Computed values

Within DFT-HSE06, O7P2PbPd [Pnma] is found to have a theoretical E_g of 2.54 eV.

CsIn3 [I-4m2] was studied in DFT-r2SCAN (remark: signs depend on the cell's orientation), where its piezoelectric strain tensor component d15 equals 11.2 pC/N and its piezoelectric strain tensor component d31 equals -2.1 pC/N.

CoAl5 [P4/mmm] was studied in r²SCAN+rVV10, where its theoretical E_g equals 0.00 eV.

Sc11Y [P6/mmm] was studied in DFT-r2SCAN, where its net magnetic moment μ equals 0.65 Bohr magnetons per atom.

C3Dy2Fe17 [R-3m] was studied in DFT-r2SCAN, where its plasma frequency ω_p equals 2.15 eV, its square root of the mean-square Fermi velocity equals 2.03 ×10⁵ m/s, its product of electrical resistivity ρ and carrier mean free path λ equals 24.4 ×10⁻¹⁶ Ω m², its min. plasma freq. equals 2.06 eV, its largest intraband plasma frequency equals 2.34 eV and its resistivity–mean free path product along the best axis equals 22.1 ×10⁻¹⁶ Ω m².

N4P2Yb [Cc] was studied in r²SCAN shifted to the HSE06 gap, where its index of refraction along b at a wavelength of 589 nm equals 2.21, its principal refractive index at 589 nm (axis inclined 23° to c) equals 2.25 and its n(589 nm) at 16° from the a axis equals 2.32.

When Al6Ca4O16W (sodalite type) is measured, the bulk modulus is 59 GPa. aluminate sodalite Al6Ca4O16W [I-43m] was studied in rVV10, where its compression modulus equals 83 GPa.

Within DFT-r2SCAN, RbLiCu2(SO4)2(OH)·H2O [Cm] is found to have a net magnetic moment μ of 0.05 Bohr magnetons per atom.

When GeSe (Pnma) is measured, the bulk modulus is 37.9 GPa. Within r²SCAN+rVV10, γ-GeSe [P63mc] is found to have an incompressibility K of 24.6 GPa.

Within r²SCAN+rVV10, IrLa5S4 [I4/mmm] is found to have a ρλ along the worst axis of 32.5 ×10⁻¹⁶ Ω m².

CrGeRh2 [I4/mmm] was studied in DFT-r2SCAN, where its shear modulus G equals 97.3 GPa, its Young modulus equals 253 GPa, its Poisson's ratio equals 0.30, its density ρ equals 10.1 g/cc, its incompressibility K equals 212 GPa and its A_U equals 0.61.

Within HSE06 with spin–orbit coupling, electrons in TlHg5Cl11 [C2/m] is found to have a thermopower at 300 K for a doping level of 1e+18 cm⁻³ of -448 uV/K, a thermopower at 300 K for a doping level of 1e+19 cm⁻³ of -254 uV/K and a thermopower at 300 K for a doping level of 1e+20 cm⁻³ of -91 uV/K.

Within DFT-HSE06, C3H4N2S [Pbca] is found to have a theoretical E_g of 4.27 eV.

A Pb monovacancy in O6PbSbV [P312] (at the allowed chemical potentials that minimize its formation energy) was studied in r²SCAN with HSE06 band edges (remark: further charges may be stable; The perfect crystal gains by a distortion that a defect or a carrier set off in another calculation, so it is probably unstable at 0 K, and these numbers are for the undistorted form), where its formation energy (E_F = E_g/2) equals 1.83 eV.

Au2FORb6 [R-3m] was studied in r²SCAN+rVV10, where its DOS at the Fermi level equals 0.39 per eV per atom.

Within DFT-r2SCAN, Sc5Sn3S [P63/mcm] is found to have an average volume of scandium atoms by Bader partitioning of 12.5 Å^3, an average volume of tin atoms by Bader partitioning of 37.0 Å^3 and an average volume of sulfur atoms by Bader partitioning of 22.3 Å^3.

Within DFT-r2SCAN, Ca2InIr2Sn3 [Cm] is found to have a tin 5s occupation number per atom of 1.5, a DOS-weighted average of E − E_F over occupied Sn 5s states of -7.73 eV, a tin 5p occupation number per atom of 2.9 and a DOS-weighted average of E − E_F over occupied Sn 5p states of -3.23 eV.

Within DFT-r2SCAN, Ir3Ta [P63/mmc] is found to have an unscreened intraband plasma energy of 5.06 eV, a smallest principal Drude plasma energy ħω_p of 4.58 eV, a solar-weighted absorptance of an optically thick sample of 45 %, a T_lum (film thickness 10 nm) of 16 %, a width of the photon-energy range with hyperbolic dispersion of 0.00 eV and an average imaginary part of the interband relative permittivity (800–2500 nm) of 23.

Within r²SCAN+U, KMnO4Sr [P212121] is found to have a net magnetic moment μ of 0.29 Bohr magnetons per atom.

Conduction-band electrons in Ca3GeN3 [R-3] was studied in r²SCAN with spin–orbit coupling (remark: The undoped crystal's own electrons and holes change the coefficient by 10 μV/K or more up to 10¹⁹ per cm³ at 900 K, and the second set's often at heavier doping and lower temperature too. Those values hang on the gap, and on giving electrons and holes the same relaxation time. r2SCAN usually makes a gap too narrow. HSE06 gives these bands a gap of 1.26 eV), where its peak τ-scaled power factor σS²/τ at 300 K equals 4.1 ×10¹⁰ W/(m K² s), its peak τ-scaled power factor σS²/τ at 600 K equals 10 ×10¹⁰ W/(m K² s) and its peak τ-scaled power factor σS²/τ at 900 K equals 17 ×10¹⁰ W/(m K² s).

Within r²SCAN+U, the (11-1) surface of O8P2SrV [C2/m] (outermost layer O, subsurface half a layer of Sr and PO) is found to have an E_SS − E_V (filled surface states) of 0.43 eV and a direction-averaged surface stress (tensile positive) of -0.6 N/m.

GdNiO2 [P4/mmm] was studied in DFT-PBEsol, where its electronic density of states near the Fermi level (within about 0.2 eV) equals 0.370 states/eV per atom, its ⟨v_F⟩ equals 4.175 10⁵ m/s, its spin polarization near the Fermi level equals -11.12 % and its maximum spin magnetic moment on a single atom equals 6.850 Bohr magnetons.

The (110) surface of Al9Co3Y2 [Cmcm] (without spin polarization) was studied in DFT-r2SCAN, where its WF equals 4.32 eV.

Measurements on CdO (rocksalt, Fm-3m) find a highest zone-centre phonon of 262 cm⁻¹ (infrared measurements). CdO [R3m] was studied in DFT-r2SCAN (remark: without LO-TO splitting), where its top zone-centre optical mode equals 459 cm-1.

Within DFT-r2SCAN, GaO4Sb [I41md] is found to have a net magnetic moment μ of 0.00 Bohr magnetons per atom.

alpha-Ti [P63/mmc] was studied in r²SCAN, with independent particles, where its k_film(193 nm) equals 1.27 and its n_film(193 nm) equals 1.09.

Cl on O's site in β-AgVO3 [Cm] (site 2a at 0.43 0 0.85) was studied in DFT-HSE06 (remark: further charges may be stable), where its charge-state transition level (+/0) referenced to the VBM equals 0.95 eV and its charge-state transition level (+/0) under the CBM equals 1.90 eV.

CaFe2O24P6Sb2 [R-3] was studied in r²SCAN+U, where its net magnetic moment μ equals 0.00 Bohr magnetons per atom.

In the lab, CaMnO3 (Pnma) shows an optical gap of 1.55 eV (at room temperature, from the onset of optical conductivity). CaMnO3 [Pnma] was studied in DFT-HSE06, where its theoretical lowest direct bandgap equals 2.55 eV.

Within DFT-r2SCAN, Rh9SnTi2 [P4/mmm] is found to have a density of states at the Fermi level with spin-orbit coupling of 0.79 per eV per atom.

Within r²SCAN and r²SCAN+rVV10, AgOCN [P21/m] is found to have a static dielectric constant κ of 7.0.

Within PBEsol with spin–orbit coupling, PtTe [R-3m] is found to have an a-axis resistivity at 300 K of 12 μΩ cm and an electrical resistivity along the c axis at 300 K of 25 μΩ cm.